At the WC level, YZrGe (P4/nmm) shows a V/N of 22.4 Å3/atom.
According to DFT-PBEsol, Sr2Ag (Pnnm) has a V/N of 41.5 Å3/atom.
At the r2SCAN+rVV10 level, Fr2NaTbI6 (Fm-3m) shows a V/N of 44.8 Å3/atom.
According to DFT-r2SCAN, BaCa6Mg (R-3m) has a V/N of 42.4 Å3/atom.
According to spline MEAM (force field), BC8 Si (+0.5% (110) biaxial strain) has a V/N of 17.1 Å3/atom. In experiments on unstrained Si (Ia-3), the volume is 18.26 Å³/atom (diffraction).
At the r2SCAN+rVV10 level, RbK3Np2Te6 (C2/m) shows a V/N of 38.3 Å3/atom.
At the r2SCAN+rVV10 level, SrGa2Se4 (Cccm) shows a V/N of 26.5 Å3/atom.
According to DFT (LDA), WCo2GeSi2 (P4mm) has a V/N of 11.8 Å3/atom.